Q: What does the study of a defect (r2SCAN, against HSE06's band edges) give for the P_S defect in TaTlS3 (space group Pnma)?
A: The ΔH_f of the defect at E_F = E_VBM + E_g/2 in its most favorable growth limit is 1.47 eV.

Task: estimate the HSE06@PBE result for chalcopyrite silver thioaluminate (space group I-42d).
Answer: computed minimum direct band gap 3.113 eV
When AgAlS2 (I-42d) is measured, the band gap is 3.13 eV (single crystal, room-temperature gap).